Simulation summary

When anti-K2NiF4-type K4OBr2 is calculated with DFT (r2SCAN), the V/N is 31.2 A^3/atom. When it is measured, the volume is 31.25 Å³/atom (diffraction).
When Ca3Ga3Sn2GeH3 [R3] is calculated with DFT (PBEsol), the V/N is 18.7 A^3/atom.
We ran DFT (r2SCAN) on Tl2HgSnS4 [I-42m, No. 121] and found that its electronic part of the relative permittivity (εel) is 7.32, its lowest optical phonon frequency is 11 cm⁻¹, its frequency of the highest optical mode at the Γ point (LO–TO splitting included) is 364 cm⁻¹, its greatest of the three principal refractive indices is 2.86 and its average Born effective charge of Sn is 3.03 e.
When CuBr, doped with 10^19.4 cm⁻³ Li, grown at 212 °C with anion share 1 and 10^−3 bar of hydrogen, annealed at 200 °C is calculated with HSE (33% exact exchange) defect energies in mass action (remark: hydrogen from H2 or its compound with the anion, whichever gives it the lower chemical potential), the base-10 logarithm of the hole concentration per cm³ is 18.99, the log10(compensating charge concentration [cm^-3]) is 12.42 and the chemical-potential supersaturation is -0.216 eV.
We ran DFT (r2SCAN) on Zn3(SO4)2S [C2, No. 5] and found that its calculated band gap is 3.74 eV.
When delafossite LaCuO2 [R-3m, No. 166] is calculated with DFT (PBEsol) (remark: doubtful), the average linear CTE at 300 K is 2.279 ppm/K.
When LiInO2 [R-3m, No. 166] is calculated with r²SCAN+U, the D_calc is 5.86 g/cm3.
When cubic perovskite AgNiF3 is calculated with r²SCAN+U, the shear elastic modulus is 37 GPa and the elastic modulus is 99 GPa.